Crystal; Space group; Method; Result; measured
tetragonal KPt2Si2; I4/mmm, No. 139; r²SCAN; "D_calc 8.45 g/cm³; energy of cohesion 4.84 eV/atom; electronic density of states at the Fermi level N(EF) 0.41 per eV per atom"; -
GdTaO4; P2/c; GGA-PBE; "D_calc 8.60 g/cm³; energy relative to competing phases -51 meV/atom; energy of cohesion 7.28 eV/atom"; -
trigonal HfMn2Rh3; P-3m1, No. 164; r²SCAN; "D_calc 10.96 g/cm³; energy relative to competing phases -20 meV/atom; energy of cohesion 5.60 eV/atom; electronic density of states at the Fermi level N(EF) 0.21 per eV per atom"; -
trigonal Ra2BaPtTe2; P-3m1, No. 164; r²SCAN; "D_calc 6.83 g/cm³; energy relative to competing phases 72 meV/atom; energy of cohesion 4.09 eV/atom"; -
monoclinic CsAlSbCl7; Cc, No. 9; GGA-PBE; "D_calc 2.25 g/cm³; energy relative to competing phases 10 meV/atom; energy of cohesion 3.16 eV/atom"; -
hexagonal Pt3Hg2Pb; P6/mmm, No. 191; r²SCAN; "D_calc 15.46 g/cm³; energy of cohesion 3.63 eV/atom; electronic density of states at the Fermi level N(EF) 0.264 per eV per atom"; -
cubic CaIrH3; Pm-3m, No. 221; r²SCAN; "D_calc 8.00 g/cm³; energy of cohesion 3.80 eV/atom; electronic density of states at the Fermi level N(EF) 0.152 per eV per atom"; -
Ga2SiS5; Imm2; r²SCAN; "D_calc 3.12 g/cm³; energy relative to competing phases 32 meV/atom"; -
Sc3CSb; Pm-3m; r²SCAN; "D_calc 4.85 g/cm³; energy of cohesion 5.34 eV/atom; electronic density of states at the Fermi level N(EF) 0.59 per eV per atom"; -
monoclinic K2Fe2O5; C2/m, No. 12; r²SCAN; "D_calc 3.62 g/cm³; energy of cohesion 4.41 eV/atom"; -
hexagonal LaPtCu; P63/mmc, No. 194; r²SCAN; "D_calc 10.22 g/cm³; energy relative to competing phases 36 meV/atom; energy of cohesion 5.31 eV/atom; electronic density of states at the Fermi level N(EF) 0.59 per eV per atom"; -
rhombohedral MgMnO3; R-3, No. 148; r²SCAN; "D_calc 4.39 g/cm³; energy relative to competing phases -15 meV/atom; energy of cohesion 5.15 eV/atom"; -
monoclinic KTi(SO4)2·H2O; P21/m, No. 11; r²SCAN+U; "D_calc 2.74 g/cm³; energy relative to competing phases 3 meV/atom"; -
hexagonal LiTcPt2; P-6m2, No. 187; r²SCAN; "D_calc 14.35 g/cm³; energy of cohesion 5.05 eV/atom; electronic density of states at the Fermi level N(EF) 0.91 per eV per atom"; -
orthorhombic IrGeAs; Pmn21, No. 31; r²SCAN; "D_calc 11.03 g/cm³; energy relative to competing phases 6 meV/atom; energy of cohesion 5.03 eV/atom"; -
InCrO3; R3c; r²SCAN+U; D_calc 6.48 g/cm³; -
tetragonal CsCr2OS2; P4/mmm, No. 123; r²SCAN; "D_calc 4.42 g/cm³; energy relative to competing phases 13 meV/atom; energy of cohesion 4.21 eV/atom; electronic density of states at the Fermi level N(EF) 0.47 per eV per atom"; -
NbMn2 Laves phase; -; r²SCAN; "D_calc 7.65 g/cm³; energy relative to competing phases -48 meV/atom; energy of cohesion 4.35 eV/atom; electronic density of states at the Fermi level N(EF) 0.78 per eV per atom"; -
triclinic Ni8O9; P-1, No. 2; r²SCAN+U; "D_calc 6.35 g/cm³; electronic density of states at the Fermi level N(EF) 0.344 per eV per atom"; -
tetragonal BaCuSF; P4/nmm, No. 129; r²SCAN+rVV10; "D_calc 5.61 g/cm³; energy relative to competing phases -17 meV/atom; energy of cohesion 4.90 eV/atom"; -
trigonal Ni2PdBr6; P-3m1, No. 164; r²SCAN+rVV10; "D_calc 5.43 g/cm³; energy relative to competing phases 27 meV/atom; energy of cohesion 3.14 eV/atom"; -
NaSi2BO6; C2; r²SCAN; "D_calc 3.55 g/cm³; energy relative to competing phases 158 meV/atom; energy of cohesion 6.02 eV/atom"; -
cubic Cs2MgGeF6; Fm-3m, No. 225; r²SCAN+rVV10; "D_calc 4.93 g/cm³; energy relative to competing phases 138 meV/atom; energy of cohesion 4.29 eV/atom"; -
rhombohedral KLuS2; R-3m, No. 166; GGA-PBEsol; "D_calc 4.810 g/cm³; mean nearest-neighbor separation 2.797 Å; lattice constant a 3.912 Å; c lattice constant 21.74 Å; mean distance between the lutetium site and the 6 closest atoms 2.685 Å"; a = 3.949 Å (X-ray diffraction)
orthorhombic KMnCl3; Pnma, No. 62; r²SCAN; "D_calc 2.72 g/cm³; energy relative to competing phases -16 meV/atom; energy of cohesion 3.50 eV/atom"; KMnCl3 (tetragonal perovskite): density 2.67 g/cm³ (flotation in toluene)
hexagonal RaO; P63/mmc, No. 194; r²SCAN; "D_calc 8.84 g/cm³; energy of cohesion 4.66 eV/atom"; -
orthorhombic K2PdBr2F2; Cmmm, No. 65; r²SCAN; "D_calc 3.76 g/cm³; energy of cohesion 3.30 eV/atom"; -
cubic LiMn2Ge; F-43m, No. 216; r²SCAN; "D_calc 5.79 g/cm³; energy of cohesion 3.20 eV/atom; electronic density of states at the Fermi level N(EF) 0.33 per eV per atom"; -
monoclinic Nb4CoBe; C2, No. 5; r²SCAN; "D_calc 8.03 g/cm³; energy relative to competing phases 27 meV/atom; energy of cohesion 5.81 eV/atom; electronic density of states at the Fermi level N(EF) 0.87 per eV per atom"; -
orthorhombic Na2HgTiO4; Amm2, No. 38; r²SCAN+rVV10; "D_calc 5.14 g/cm³; energy of cohesion 4.41 eV/atom"; -
rhombohedral Rb2TiMo3O12; R32, No. 155; r²SCAN; "D_calc 4.28 g/cm³; energy relative to competing phases 10 meV/atom; energy of cohesion 5.56 eV/atom"; -
triclinic LiSi8BO18; P1, No. 1; r²SCAN; "D_calc 1.66 g/cm³; energy relative to competing phases 62 meV/atom; energy of cohesion 6.33 eV/atom"; -